Simulation summary

CaZn2Sb2 (P-3m1, no. 164) by r²SCAN+rVV10 -> rigidity modulus 18.6 GPa, tensile modulus 50.0 GPa, Poisson's ratio σ 0.34, mass density 5.48 g/cm3, K 52.1 GPa, AU 3.9
(112)-oriented CaLaPd2Sb surface (Imm2, no. 44), sites: 2 by RPA, on RPBE's structures -> RPA adsorption energy of H -0.40 eV, CO adsorption energy E_ads calculated within the random-phase approximation (RPA) -0.59 eV, E_ads(H) − E_ads(CO) (RPA) 0.19 eV
InCr3Tc2Se8 (R-3m) by r²SCAN -> rigidity modulus 25 GPa, tensile modulus 68 GPa
CaLaNiGa (Amm2) by r²SCAN -> bulk modulus B 46 GPa
Na4CeO4 (C2/m, no. 12) by r²SCAN shifted to the HSE06 gap -> optical absorption edge at 1 μm⁻¹ (direct transitions only) 4.02 eV, calculated excess of the optical onset over the energy gap 0.20 eV, optical absorption edge at 10 μm⁻¹ (direct transitions only) 4.33 eV, direct absorption coefficient at 589 nm 0.00 per μm, η_max of an ideal 0.5 μm thick solar cell (direct transitions only) 0.1 %
Ac4PtSe3 (Cmmm, no. 65) by r²SCAN+rVV10 -> formation energy per atom -1.92 eV/atom
Ca5Sn2Bi2 (Cmce, no. 64) by r²SCAN+rVV10 -> Vzz at the Sn nucleus 6.73 ×10²¹ V/m², electric field gradient asymmetry η at the tin nucleus 0.95, Vzz at the Bi nucleus 11.3 ×10²¹ V/m², electric field gradient asymmetry η at the bismuth nucleus 0.38, modulus of the bismuth nuclear quadrupole coupling e²Qq/h 116 MHz, highest zero-field quadrupole resonance frequency of the Bi nuclei 19.1 MHz
V4W5Mo2 (C2/m, no. 12) by r²SCAN -> bare conduction-electron plasma energy Ep 5.80 eV, minimum unscreened plasma energy over polarizations 5.01 eV, first (lowest) plasmon energy 10.84 eV, plasmonic figure of merit −ε′/ε″ at 633 nm 0.05, solar absorptance of an opaque sample 35 %, fraction of daylight transmitted by a 10-nm-thick film 18 %
VZn (P4/mmm, no. 123) by r²SCAN (remark: The state that began with all its spins parallel has lost its moments, and lies 176 meV per spin above this order in r2SCAN, which is far less than parallel spins do in the model. So its spins don't follow the model, and none of these values can be relied on) -> Neel temperature 1180 K, mean-field estimate of the ordering temperature 1550 K, paramagnetic Curie temperature θp -1340 K, magnon bandwidth 530 meV, maximum spin-wave velocity 120 km s⁻¹
ZnCoFe4O8 (F-43m, no. 216) by HSE06 -> calculated band-gap energy 1.88 eV [measured: ZnCoFe4O8 (alloy, Fd-3m): band gap 1.31 eV (diffuse reflectance)]
SmPS4 (I41/acd), at 300 K by r²SCAN -> lattice thermal conductivity κL of an individual 100 nm crystallite along the a axis 1.2 W/m-K, grain-interior phonon thermal conductivity parallel to b at 100 nm grain size 1.2 W/m-K, intragrain lattice thermal conductivity along c for a grain size of 100 nm 1.2 W/m-K
(10-10)-oriented In2S surface (P31m, no. 157), slab thickness = 11.4 Å by r²SCAN -> CBM depth below vacuum 4.12 eV
GaSb4F13 (I-4, no. 82) by r²SCAN -> minimum antimony–fluorine bond distance d_min 1.95 Å, minimum gallium–fluorine bond distance d_min 2.63 Å
LuU4O4S5 (I4/mmm, no. 139) by r²SCAN -> plasma frequency 1.44 eV, √⟨v_F²⟩ 2.14 ×10⁵ m/s, bulk resistivity × electron mean free path 57.6 ×10⁻¹⁶ Ω m², plasma frequency along the direction where it is lowest 0.14 eV, ħω_p (max) 1.76 eV, resistivity–mean free path product along the best axis 38.5 ×10⁻¹⁶ Ω m²
Fr2TlCuF6 (Fm-3m, no. 225) by r²SCAN -> calculated band-gap energy 1.02 eV
Ba4Au2AsP (P2/m, no. 10) by r²SCAN and r²SCAN+rVV10 -> static relative permittivity 16.9
Ge3Te4 (R-3m, no. 166) by r²SCAN+rVV10 -> formation energy per atom -0.03 eV/atom
Y2CoPdO6 (P21/c), at 300 K by r²SCAN+U -> third-order force as a percentage of the second-order force for classical thermal displacements 15, percent of heat-carrying phonon scattering due to four-phonon processes 7, coherences' conductivity κC as a percentage of total lattice thermal conductivity 9
BaSrMgTeO6 (F-43m, no. 216) by r²SCAN (remark: without LO-TO splitting) -> highest-frequency Γ mode without LO–TO splitting 753 cm^-1
LaSAt (R-3m) by r²SCAN shifted to the HSE06 gap + SOC -> n∞ 2.33, electronic contribution to the dielectric constant 5.42, optical constant n at 589 nm 2.48, Δn (long-wavelength limit) 0.034, double refraction for 589 nm light 0.048, Abbe number (νd) 11
CaPtF6 (R-3, no. 148) by r²SCAN+rVV10 -> average volume per atom 13.9 Å3/atom [measured: volume 14.64 Å³/atom (diffraction)]
Pm-3m CoGa(110) on I4mm Pb2ZrTiO6(110) [perovskite (100)] by r²SCAN+rVV10 with HSE06 band edges (remark: this method failed a lab check: a barrier's change between two metals on one substrate) -> p-type Schottky barrier 2.19 eV
TbMgCo4 (F-43m, no. 216) by r²SCAN -> imaginary part of the interband dielectric function at 3 eV 10, imaginary part of the interband dielectric function at 5 eV 8.3
MgPt3O6 (Cmmm, no. 65), holes by HSE06 + SOC -> Seebeck coefficient α for a doping density of 1e+18/cm³ at 600 K 712 μV K⁻¹, Seebeck coefficient α for a doping density of 1e+19/cm³ at 600 K 513 μV K⁻¹, Seebeck coefficient α for a doping density of 1e+20/cm³ at 600 K 313 μV K⁻¹, Seebeck coefficient α for a doping density of 1e+21/cm³ at 600 K 100 μV K⁻¹
Ta4VB6 (P2/m, no. 10) by r²SCAN -> average volume per atom 10.4 Å3/atom
Th2CuIn (Fm-3m, no. 225) by r²SCAN -> mass density 10.13 g/cm3, cohesive energy (E_coh) 4.63 eV/atom, electronic density of states at the Fermi level N(EF) 0.524 per eV per atom
Nb3Sn (100)/SiO2 (001) (P41212) by r²SCAN+rVV10 with HSE06 band edges (remark: this method failed a lab check: a barrier's change between two metals on one substrate) -> n-type Schottky barrier 2.99 eV, p-type Schottky barrier 4.56 eV
D022 VAl3, +6.75% shear, axes [100] and [001] by HSE06 (remark: without LO-TO splitting) -> highest-frequency Γ mode without LO–TO splitting 404 cm^-1
TiNbGe (P-62m, no. 189) by r²SCAN -> bare conduction-electron plasma energy Ep 2.03 eV, minimum unscreened plasma energy over polarizations 1.72 eV, first (lowest) plasmon energy 19.24 eV, plasmonic figure of merit −ε′/ε″ at 633 nm 0.15, solar absorptance of an opaque sample 43 %, fraction of daylight transmitted by a 10-nm-thick film 21 %
MgZn2Se3 (Cc), (010) surface, ending in MgZnSe2 over Zn2Se2, from the bulk band edges by r²SCAN -> CBM depth below vacuum 3.76 eV
NaCoCrF6 (P-31c, no. 163) by r²SCAN+U -> formation energy per atom -2.83 eV/atom
sphene (CaTiSiO5) (C2/c, no. 15), Ca vacancy (V_{Ca}) by r²SCAN with HSE06 band edges -> unpaired electron count at charge +3 1, unpaired electron count at charge +2 0.00, unpaired electron count at charge +1 1, unpaired electron count at charge -1 1, unpaired electron count at charge -2 0.00